DFT results

LaIr6Sn4 [P-6m2] by r2SCAN -> volume per atom 18.7 Å³ per atom
Cs4PbU3O12 [Im-3m] by r2SCAN -> volume per atom 17.7 Å³ per atom
Li3CrU3S8 [R-3m] by r2SCAN -> volume per atom 21.4 Å³ per atom
C2N2Se3 [Pnma], pressurized to 3 GPa by PET-OMAD-S+D3(BJ) (machine-learned potential) -> volume per atom 16.9 Å³ per atom; vs experimental value: C2N2Se3 (Pnma) at ambient pressure: volume 21.32 Å³/atom (125 K, diffraction)
AlCoPt2 [P4/mmm] by r2SCAN -> volume per atom 13.8 Å³ per atom
trippkeite (copper(II) metaarsenite) by r2SCAN+U+rVV10 -> volume per atom 14.4 Å³ per atom; vs experimental value: volume 14.69 Å³/atom (diffraction)
Zr2CN [Pmmn] by PET-MAD-S 1.6 (machine-learned potential) -> volume per atom 12.6 Å³ per atom
ordered WSi0.75Ge1.25 [Imm2], pressurized to 15 GPa by optB88-vdW -> volume per atom 13.9 Å³ per atom
WZ indium(III) phosphide by PBEsol -> volume per atom 25.4 Å³ per atom; vs experimental value: InP (F-43m): volume 25.27 Å³/atom (diffraction)
Sn4CuPdNi2 [P-3m1] by r2SCAN -> volume per atom 18.1 Å³ per atom
HfK5O3N [P-1] by r2SCAN -> volume per atom 26.5 Å³ per atom
FeCs2BrF6 [I4/mmm], AFM, alternating (001) planes by r2SCAN (remark: doubtful: the cells may differ in a second way, such as a distortion that only some of them made, so their differences needn't come from the stated change) -> volume per atom 19.9 Å³ per atom
Al4LaSb5 [P3m1] by r2SCAN -> volume per atom 30.6 Å³ per atom
BaSiF6 (barium silicofluoride) [R-3] by r2SCAN -> volume per atom 13.0 Å³ per atom; vs experimental value: BaSiF6 (R-3m): volume 13.08 Å³/atom (diffraction)
In2Ca2O5 [Pnma] by r2SCAN -> volume per atom 14.2 Å³ per atom
Ga3Mo [C2/m] by r2SCAN -> volume per atom 15.1 Å³ per atom
Hf2O9As2 [Cmce] by r2SCAN -> volume per atom 14.2 Å³ per atom
AuZr2N [Cmcm] by r2SCAN -> volume per atom 16.0 Å³ per atom
V19TiO20 [I4] by r2SCAN+U -> volume per atom 10.2 Å³ per atom
Bi2Y2Te [P4/nmm] by r2SCAN -> volume per atom 30.9 Å³ per atom
PtSnTiSe6 [P3m1], -1% [1-100] uniaxial strain by r2SCAN+D3(BJ) -> volume per atom 23.2 Å³ per atom
CuPN2 [I-42d], +1.2% biaxial strain in the (001) plane by PET-MAD-S 1.6 (machine-learned potential) -> volume per atom 9.7 Å³ per atom
TiZnLu2O6 [R-3] by LDA -> volume per atom 11.2 Å³ per atom
Ta4C3 [R3m] by r2SCAN -> volume per atom 12.3 Å³ per atom